Ir3Si7 in Im-3m; r2SCAN; E_hull: 60 meV per atom; cohesive energy: 5.88 eV per atom; D_calc: 8.70 g/cm^3; SOC-corrected formation energy: -0.460 eV per atom
T′-phase lanthanum cuprate; r2SCAN; electron eff. mass (ab plane): 0.52 m_e
Pm-3m TbZn(100) on Pnnm Zr2Se(010), fit 3; r2SCAN+rVV10; interfacial work of separation: 2.66 J m⁻²; shortest interatomic distance across the interface: 2.49 angstrom; contact potential difference: 0.550 eV
PdZn3 in Pmmn; r2SCAN; ħω_p: 7.33 eV; RMS Fermi velocity: 10.8 ×10⁵ m/s; ρ0 × λ: 10.5 ×10⁻¹⁶ Ω m²; lowest Drude plasma frequency: 6.32 eV; maximum plasma energy ħω_p: 8.97 eV; electrical resistivity times electron mean free path (ρ·λ) for transport along the best axis: 7.21 ×10⁻¹⁶ Ω m²
Cs2O2 (cesium peroxide) in Immm, (011) face; r2SCAN; surface energy γ: 0.12 J m⁻²
TiPtZn in P63/mmc; r2SCAN; maximum ρλ over the transport axes: 19.7 ×10⁻¹⁶ Ω m²
FeCo3Zn2 in Cmmm; r2SCAN; Fe–Co nearest-neighbor distance: 2.43 angstrom; Co–Zn nearest-neighbor distance: 2.45 angstrom
Pb2CrO5 (basic lead chromate) in C2/m; r2SCAN+rVV10; net magnetization: 0.00 Bohr magnetons per atom
perovskite YTiO3 in Pnma; PBE0; net magnetization: 0.20 Bohr magnetons per atom [measured: saturation moment per atom = 0.166 μB (single crystal)]
BaGa2Se4 in Cccm, Se-on-Ga antisite defect, growth conditions most conducive to defect formation; r2SCAN+rVV10 with HSE06 band edges; formation energy (EF = Eg/2): 1.58 eV
ordered W0.5Mo0.5O2 in Cmmm; HSE06; largest magnitude of the magnetisation integrated over one Mo-centred atomic sphere: 1.72 μB; largest magnitude of the magnetisation integrated over one W-centred atomic sphere: 0.53 μB
Zr3TiSb4 in P3m1; LDA; electronic DOS in a window of about ±0.4 eV centered on the Fermi energy: 0.575 states/eV per atom
CaMg3O2S2 in C2; HSE06; calculated min. direct gap: 4.146 eV
Ca4InSn3 in Pmm2; r2SCAN; density of electronic states at εF: 0.23 per eV per atom
Ba2Au6GaAl in C2/m; r2SCAN; unscreened Drude ħω_p: 3.84 eV; minimum principal-axis bare plasma energy ħω_p,min: 3.59 eV; position of the lowest plasmon resonance: 19.65 eV; plasmonic FOM (−Re ε/Im ε) at 633 nm: 0.46; solar-weighted absorptance of an optically thick sample: 38 %; fraction of daylight transmitted by a 10-nm-thick film: 34 %
AlAsO4 (aluminum arsenate) in F-43m; r2SCAN+D3(BJ)-ATM; min. optical phonon freq. at Γ (imag. as negative): -117.8 1/cm; one-third of the trace of the high-frequency dielectric tensor: 2.029; polarization-averaged long-wavelength refractive index: 1.424; birefringence Δn (ne − no): 0.000 [measured: AlAsO4 (trigonal, P3121): refractive index = 1.596 (at 589.6 nm)]
Cu5Au5Sn2 in P2, 1/1 superlattice; HSE06; volume per atom: 16.1 Å³/atom
C15H12Ag2N4O6S in P-1; r2SCAN+rVV10; main component Vzz of the EFG tensor at S: -20.1 ×10²¹ V/m²; (Vxx − Vyy)/Vzz at the S site: 0.60; magnitude of e²qQ/h at the S site: 33.7 MHz; highest nuclear quadrupole resonance frequency of sulfur: 17.8 MHz
SrCu3 in R-3m; GAM; volume per atom: 21.6 Å³/atom
Au2InBi2 in P21/m; TM (remark: doubtful); electronic DOS in a window of about ±0.2 eV centered on the Fermi energy: 0.367 states/eV per atom
LiCa4B3N6 in Im-3m; r2SCAN; E_hull: 0.0 meV per atom; cohesive energy: 5.43 eV per atom; D_calc: 2.65 g/cm^3 [measured: density = 2.615 g/cm³ (cubic, X-ray density)]
AsInO3 in Pna21; r2SCAN; min. optical phonon freq. at Γ (imag. as negative): 68.08 1/cm; one-third of the trace of the high-frequency dielectric tensor: 4.552; polarization-averaged long-wavelength refractive index: 2.133
cubic germanium(110)/cubic indium antimonide (110) stack; r2SCAN+rVV10; interfacial work of separation: 1.17 J m⁻²; shortest interatomic distance across the interface: 2.59 angstrom; interface dipole barrier: 0.57 eV
Cs2KCrBr6(110) slab in Fm-3m, t_film = 7.9 Å; HSE06; surface electron affinity (EA): 3.52 eV